Computed values

r2SCAN+U predicts that F6 Mn1 Pa1 (space group Fm3̄m) has a formation energy of -3.67 eV/atom.
Measurements on unstrained ZnS (zinc blende, F-43m) find a band gap of 3.68 eV (direct, bulk). HSE06@PBE predicts that zinc-blende ZnS ([111] axis strained uniaxially by +0.75%) has a computed smallest direct gap of 3.380 eV.
In the lab, Cs2TiCl6 (Fm-3m) shows a volume of 29.64 Å³/atom (diffraction). GGA-PBEsol predicts that Cs2TiCl6 (space group Fm-3m) has a volume of 29.4 Å³/atom.
r2SCAN+rVV10 predicts that RbHg2SbBr2 (space group Amm2) has a density of 5.81 g/cm³ and a cohesive energy of 2.08 eV/atom.
GGA-PBEsol gives K4H3F (space group Pm-3m) a computed band gap of 3.25 eV.
r²SCAN predicts that C4 Li1 Na1 Si2 (space group P3m1) has a magnetic moment of 0.00 μB/atom.
Experimentally, CsF (Fm-3m) has a Poisson's ratio of 0.323 (NaCl structure, polycrystal, 298 K, Voigt-Reuss-Hill average of single-crystal constants, from single-crystal elastic constants) and a Debye temperature of 245 K. GGA-PBEsol predicts that rock-salt CsF (space group Fm-3m) has a Poisson's ratio (Hill average) of 0.316, a longitudinal speed of sound in a polycrystal of 2.920 km/s, a transverse speed of sound in a polycrystal of 1.515 km/s and an elastic Debye temperature of 169.4 K.
HSE06 predicts that Cl4 H2 Zn3 (space group Fdd2) has a computed least direct gap of 6.17 eV.